Computed values

r2SCAN, with polar phonons by Feynman's polaron predicts that palladium sulfate (PdSO₄) (space group #15) has an electron large-polaron effective mass of 5.909 m_0. a switching path (energies and Berry phases in r2SCAN+D4) predicts that aluminum oxyhydroxide (AlO(OH)) (space group #36) has an intrinsic coercive electric field E_c of 45.4 MV/cm. r2SCAN predicts that Nb₃SnH (space group #40) has a calculated energy gap of 0.00 eV. PBE predicts that the (0001) surface of CeZrReOs₃ (space group #164) has an E_surf of 1.88 J m-2. r2SCAN predicts that sodium orthovanadate (Na₃VO₄) (space group #31) has a theoretical density of 2.60 g/cc, an energy above the convex hull of competing phases of -101 meV per atom and a cohesive energy of 4.75 eV/atom. Experiment gives Na3VO4 (cubic) a density of 2.722 g/cm³. r2SCAN+rVV10 predicts that tricobalt tellurate (Co₃TeO₆) (space group #146) has a theoretical density of 6.30 g/cc, an energy above the convex hull of competing phases of 126 meV per atom and a cohesive energy of 4.65 eV/atom. PBEsol gives BeHgS₂ (space group #160) a conduction-band effective mass of 0.13 m_0. PBE gives C15 Pt2La (space group Fd-3m) a mean atomic volume of 20.1 A^3/atom. Measurements on it find a volume of 19.58 Å³/atom (diffraction).